{"formula": "PrRuSi2", "sg": "P2_1/m", "xc": "DFT-r2SCAN", "vibrational entropy (50 K) [J/(mol K)]": 8.0, "vibrational entropy (100 K) [J/(mol K)]": 30.8, "vibrational entropy (200 K) [J/(mol K)]": 75.6, "vibrational entropy (298 K) [J/(mol K)]": 109.6, "vibrational entropy (600 K) [J/(mol K)]": 174.8, "vibrational entropy (1000 K) [J/(mol K)]": 224.8}
{"formula": "SrMnPtO6", "sg": "P312", "xc": "DFT-r2SCAN", "vibrational entropy (50 K) [J/(mol K)]": 15.3, "vibrational entropy (100 K) [J/(mol K)]": 48.6, "vibrational entropy (200 K) [J/(mol K)]": 117.9, "vibrational entropy (298 K) [J/(mol K)]": 178.2, "vibrational entropy (600 K) [J/(mol K)]": 312.3, "vibrational entropy (1000 K) [J/(mol K)]": 421.2}
{"formula": "Ba2ScGaS5", "sg": "Cmc21", "xc": "r2SCAN+rVV10", "vibrational entropy (50 K) [J/(mol K)]": 31.5, "vibrational entropy (100 K) [J/(mol K)]": 95.4, "vibrational entropy (200 K) [J/(mol K)]": 207.9, "vibrational entropy (298 K) [J/(mol K)]": 287.1, "vibrational entropy (600 K) [J/(mol K)]": 437.4, "vibrational entropy (1000 K) [J/(mol K)]": 550.8}
{"formula": "CoMnCr4S8", "sg": "F-43m", "xc": "DFT-r2SCAN", "vibrational entropy (50 K) [J/(mol K)]": 17, "vibrational entropy (100 K) [J/(mol K)]": 77, "vibrational entropy (200 K) [J/(mol K)]": 221, "vibrational entropy (298 K) [J/(mol K)]": 336, "vibrational entropy (600 K) [J/(mol K)]": 564, "vibrational entropy (1000 K) [J/(mol K)]": 739}
{"formula": "vacancy-ordered double perovskite cesium hexabromoplatinate (Cs2PtBr6)", "xc": "r2SCAN+rVV10", "vibrational entropy (50 K) [J/(mol K)]": 90.0, "vibrational entropy (100 K) [J/(mol K)]": 197.1, "vibrational entropy (200 K) [J/(mol K)]": 333.9, "vibrational entropy (298 K) [J/(mol K)]": 420.3, "vibrational entropy (600 K) [J/(mol K)]": 575.1, "vibrational entropy (1000 K) [J/(mol K)]": 689.4}
{"formula": "Cu2OCl2", "sg": "Fddd", "xc": "DFT-r2SCAN", "vibrational entropy (50 K) [J/(mol K)]": 16.5, "vibrational entropy (100 K) [J/(mol K)]": 48.0, "vibrational entropy (200 K) [J/(mol K)]": 103.5, "vibrational entropy (298 K) [J/(mol K)]": 144.5, "vibrational entropy (600 K) [J/(mol K)]": 225.5, "vibrational entropy (1000 K) [J/(mol K)]": 287.5, "experimental value": "standard entropy 154.3 J/(mol K) (298 K)"}
{"formula": "5H-CaAlSi", "xc": "DFT-r2SCAN", "vibrational entropy (50 K) [J/(mol K)]": 6.3, "vibrational entropy (100 K) [J/(mol K)]": 24.6, "vibrational entropy (200 K) [J/(mol K)]": 59.1, "vibrational entropy (298 K) [J/(mol K)]": 84.6, "vibrational entropy (600 K) [J/(mol K)]": 133.5, "vibrational entropy (1000 K) [J/(mol K)]": 171.3}
{"formula": "CuVO(SeO3)2", "sg": "P2_1/c", "xc": "r2SCAN+rVV10", "vibrational entropy (50 K) [J/(mol K)]": 16, "vibrational entropy (100 K) [J/(mol K)]": 58, "vibrational entropy (200 K) [J/(mol K)]": 145, "vibrational entropy (298 K) [J/(mol K)]": 220, "vibrational entropy (600 K) [J/(mol K)]": 381, "vibrational entropy (1000 K) [J/(mol K)]": 514}
{"formula": "Dy2Cu(SO4)2(TeO3)2", "sg": "P-1", "xc": "DFT-r2SCAN", "vibrational entropy (50 K) [J/(mol K)]": 36, "vibrational entropy (100 K) [J/(mol K)]": 122, "vibrational entropy (200 K) [J/(mol K)]": 286, "vibrational entropy (298 K) [J/(mol K)]": 420, "vibrational entropy (600 K) [J/(mol K)]": 716, "vibrational entropy (1000 K) [J/(mol K)]": 964}
{"formula": "Sr2GaNbO6", "sg": "I4/m", "xc": "DFT-r2SCAN", "vibrational entropy (50 K) [J/(mol K)]": 14, "vibrational entropy (100 K) [J/(mol K)]": 57, "vibrational entropy (200 K) [J/(mol K)]": 147, "vibrational entropy (298 K) [J/(mol K)]": 220, "vibrational entropy (600 K) [J/(mol K)]": 373, "vibrational entropy (1000 K) [J/(mol K)]": 495}
{"formula": "CoAl3", "sg": "Pnma", "xc": "DFT-r2SCAN", "vibrational entropy (50 K) [J/(mol K)]": 3.6, "vibrational entropy (100 K) [J/(mol K)]": 19.2, "vibrational entropy (200 K) [J/(mol K)]": 59.2, "vibrational entropy (298 K) [J/(mol K)]": 91.2, "vibrational entropy (600 K) [J/(mol K)]": 156.0, "vibrational entropy (1000 K) [J/(mol K)]": 206.0}
{"formula": "CsErZnSe3", "sg": "Cmcm", "xc": "r2SCAN+rVV10", "vibrational entropy (50 K) [J/(mol K)]": 43.2, "vibrational entropy (100 K) [J/(mol K)]": 106.8, "vibrational entropy (200 K) [J/(mol K)]": 196.2, "vibrational entropy (298 K) [J/(mol K)]": 252.6, "vibrational entropy (600 K) [J/(mol K)]": 355.2, "vibrational entropy (1000 K) [J/(mol K)]": 431.4}